First-principles data

With DFT (r2SCAN), we obtain for hcp osmium (biaxial ε∥ = -0.8%, (0001) plane) an atomic volume of 13.8 Å³/atom. Experiment gives unstrained Os (P63/mmc) a volume of 13.99 Å³/atom (diffraction).
With DFT (r2SCAN), we obtain for intermetallic ReCoNi2 (space group Pmmn, orthorhombic) an atomic volume of 11.4 Å³/atom.
With DFT-PBE, we obtain for Si3(BO3)4 (space group P-43m) an atomic volume of 18.7 Å³/atom.
With DFT (r2SCAN), we obtain for D022 NbAl3 (space group I4/mmm) an atomic volume of 15.8 Å³/atom.
With MACE-MPA-0 (machine-learned potential), we obtain for GeSi (space group P-3m1, trigonal) (+1.2% uniaxial strain parallel to [0001]) an atomic volume of 22.1 Å³/atom.
With r²SCAN+rVV10, we obtain for I2NbSe2 (space group C2/m, monoclinic) an atomic volume of 30.3 Å³/atom.
With r²SCAN+rVV10, we obtain for LaPSeS3 (space group P21/c) an atomic volume of 25.2 Å³/atom.
With DFT (r2SCAN), we obtain for intermetallic Li2Hg2Zn (space group P4/m, tetragonal) an atomic volume of 17.3 Å³/atom.